First-principles data

Crystal; Symmetry; System; Functional; Remark; Result; lab value
AlCdSbSe; R3m, rhombohedral; -; r2SCAN+rVV10; -; "ρ_calc 4.93 g/cm³; energy relative to competing phases -15 meV per atom; cohesive energy of the solid 3.16 eV per atom"; -
RuMn; Pm-3m, cubic; at the lattice parameters of MnFe; PBEsol+SOC; -; net spin moment 1.3 μB per atom; -
BaO3; Aea2, orthorhombic; -; DFT (r2SCAN); -; highest infrared-active longitudinal optical mode frequency 916 cm-1; -
NiCuZn5; P4/mmm; -; DFT (r2SCAN); -; "width of the hyperbolic region 0.00 eV; mean imaginary part of the interband dielectric function from 800 to 2500 nm 25"; -
GeSe2; P42/nmc; -; hybrid DFT (HSE06); -; theoretical electronic band gap 1.1 eV; GeSe2 (P21/c): band gap = 2.74 eV (at an unstated temperature)
ZnRhSr; P4/nmm, tetragonal; -; DFT (r2SCAN); -; "real permittivity ε′ at 633 nm 3.6; optical dielectric constant (imaginary part, 633 nm) 12"; -
Ga2MgTe4; I422, tetragonal; -; r2SCAN+rVV10 shifted to the HSE06 gap; -; "static refractive index n(0) 3.60; electronic dielectric constant 12.9; real refractive index (589 nm) 4.28; zero-frequency electronic birefringence Δn(0) 0.363; birefringence at a wavelength of 589 nm 1.258; direct optical absorption onset E_onset at 1 μm⁻¹ 0.63 eV"; -
Bi6O8S; R-3, rhombohedral; -; DFT (PBEsol); -; "absorption edge at α = 10 μm⁻¹ 2.560 eV; reflectivity R(λ = 589 nm) 29.40 %; real refractive index (589 nm) 3.369; imaginary part of the refractive index at 589 nm 0.029; real refractive index (193 nm) 1.885; imaginary part of the refractive index at 193 nm 2.000"; -
K3Np2O5F2; Cmcm; -; r2SCAN+U; -; "energy above hull (E_hull) 70 meV per atom; ρ_calc 5.60 g/cm³"; -
C6H4Br2S; P21/c, monoclinic; at p = 1.5 GPa; rVV10; -; theoretical electronic band gap 2.4 eV; -
BaIrTeO6; P312; -; DFT (r2SCAN); -; "F_vib including zero-point energy at 50 K 66 meV per atom; F_vib including zero-point energy at 100 K 64 meV per atom; F_vib including zero-point energy at 200 K 53 meV per atom; F_vib including zero-point energy at 298 K 34 meV per atom; F_vib including zero-point energy at 600 K -58 meV per atom; F_vib including zero-point energy at 1000 K -235 meV per atom"; -
zirconium molybdate phosphate; Pbcn, orthorhombic; -; DFT (r2SCAN); -; "F_vib including zero-point energy at 50 K 85 meV per atom; F_vib including zero-point energy at 100 K 83 meV per atom; F_vib including zero-point energy at 200 K 74 meV per atom; F_vib including zero-point energy at 298 K 57 meV per atom; F_vib including zero-point energy at 600 K -24 meV per atom; F_vib including zero-point energy at 1000 K -185 meV per atom"; -
Pd4ZrMg3; P4/mmm, tetragonal; neutral point defect Pd_Mg (8-fold site), simulation box of 32 atoms; revTPSS; -; density of states N(E) averaged over approximately E_F ± 0.4 eV 0.529 states/eV per atom; -
zinc bromide; R-3m, rhombohedral; -; r2SCAN+rVV10; -; formation energy from the elements -1.0 eV per atom; ZnBr2 (I41/acd): formation enthalpy = -328 kJ/mol (298 K)
(10-11) Al3Ag2Sr surface; P6/mmm, hexagonal; outermost layer a half layer of Ag, subsurface Al and, on the other side, outermost layer a half layer of Ag, subsurface SrAl2; DFT (r2SCAN); -; "γ_avg 1.14 J m-2; azimuthally averaged mean surface stress (tensile > 0) 0.9 N/m"; -
Ti2NbMo3; Amm2; (010) surface, 6.5 Å film; DFT (PBEsol); -; density of states N(E) averaged over approximately E_F ± 0.2 eV 1.356 states/eV per atom; -
CrTi2S4; C2/m; -; DFT (r2SCAN); -; 46 component of the elastic stiffness tensor in Voigt notation -8.5 GPa; -
FeNa3S3; P21/c, monoclinic; -; DFT (r2SCAN); -; "u_rms(S) along a at 298 K 0.143 Å; root mean square displacement (RMSD) of S along the crystallographic b axis at 298 K 0.127 Å; u_rms,∥c(S, 298 K) 0.142 Å"; -
Ta2O5; Cmmm; +2.4% biaxial strain in the (010) plane; r2SCAN+D3(BJ)-ATM; -; theoretical minimum direct band gap 2.974 eV; unstrained Ta2O5 (Amm2): band gap = 4.0 eV (powder, diffuse reflectance)
CuCoPtTi; Pmmm, orthorhombic; -; MACE-MPA-0 (machine-learned potential); -; formation energy from the elements -0.5 eV per atom; -
zinc-blende InAs; F-43m; on the r2SCAN+rVV10 structure; r2SCAN0; -; theoretical electronic band gap 1.2 eV; band gap = 0.42 eV (zinc blende)
Co2UGe2; I4/mmm, tetragonal; -; DFT (r2SCAN); -; "average Bader charge of U 1.57 e; average Bader charge of Co -0.29 e; average Bader charge of Ge -0.50 e"; -
AuMgSb; F-43m, cubic; -; HSEsol; -; volume 22 A^3/atom; -
ordered Sr0.5Ca0.5SnO3; Pmn21, orthorhombic; -; DFT (r2SCAN); signs depend on the cell's orientation; "piezoelectric modulus e15 -0.25 C/m²; piezoelectric modulus e24 -0.05 C/m²; piezoelectric modulus e31 0.14 C/m²; piezoelectric modulus e32 -0.02 C/m²; piezoelectric modulus e33 -0.29 C/m²"; -
CuPbP2O7; P21/c, monoclinic; evaluated at temperature T = 300 K; DFT (r2SCAN); -; "frequency at 50% cumulative lattice thermal conductivity for 100 nm grains 48 cm-1; frequency at 90% cumulative lattice thermal conductivity for 100 nm grains 301 cm-1"; -
(101) Ni4Ca3Si4 surface; Immm, orthorhombic; nonmagnetic calculation; DFT (r2SCAN); -; surface energy 1.2 J m-2; -
AlSbO4; I41md; (100) surface, ending in O over AlSbO2, from the bulk band edges; hybrid DFT (HSE06); -; surface ionisation energy 9.1 eV; -
Ti4GeAs7; Pm; -; DFT (r2SCAN); -; "44 component of the elastic stiffness tensor in Voigt notation 66.4 GPa; 55 component of the elastic stiffness tensor in Voigt notation 84.3 GPa; 66 component of the elastic stiffness tensor in Voigt notation 98.6 GPa; 15 component of the elastic stiffness tensor in Voigt notation -1.1 GPa; 25 component of the elastic stiffness tensor in Voigt notation -0.7 GPa; 35 component of the elastic stiffness tensor in Voigt notation 3.1 GPa"; -
In2Ni9Cr; P4/mmm, tetragonal; -; DFT (r2SCAN); -; "resistivity × MFP, worst axis 27.5 ×10⁻¹⁶ Ω m²; transport spin polarisation -28 %"; -
Hf12Mg3YC4N12; Fmm2, orthorhombic; -; r2SCAN, from the optical spectrum; -; free-carrier plasma frequency ω_p 4.46 eV; -
In5Al3Pd2Ce; Cm, monoclinic; (100) plane strained biaxially by -1.5%; DFT (PBEsol); -; net spin moment 0.1 μB per atom; -
Au2SbTe2; P-3m1, trigonal; -; r2SCAN+rVV10; -; "shear modulus μ 7.3 GPa; modulus of elasticity in tension 20.6 GPa; Poisson's ratio (μ) 0.41; ρ_calc 10.1 g/cm³; bulk modulus under hydrostatic loading 32.9 GPa; universal anisotropy index (5G_V/G_R + K_V/K_R − 6) 7.8"; -